crystal, space group, case, theory, result, experimental value
δ′-niobium nitride, "P63/mmc, #194", +1.5% uniaxial strain along [11-20], optB88-vdW, volume 11.0 Å³/atom, unstrained NbN (P63/mmc): volume 10.55 Å³/atom (diffraction)
Bi4SnS7, P-3m1, holes, HSE06 + SOC, Seebeck coefficient at 300 K (doping 1e+18 per cm³) 680 μV/K; Seebeck coefficient at 300 K (doping 1e+19 per cm³) 482 μV/K; Seebeck coefficient at 300 K (doping 1e+20 per cm³) 289 μV/K; Seebeck coefficient at 300 K (doping 1e+21 per cm³) 111 μV/K, -
Sr2PoO4, "Pbam, #55", -, r2SCAN, energy above hull 0.0 meV/atom; cohesive energy 4.71 eV/atom; density 6.52 g/cm³; formation energy with spin-orbit coupling -2.167 eV/atom, -
RuV2O7, Pnna, -, r2SCAN+rVV10, net magnetic moment 0.00 μB/atom, -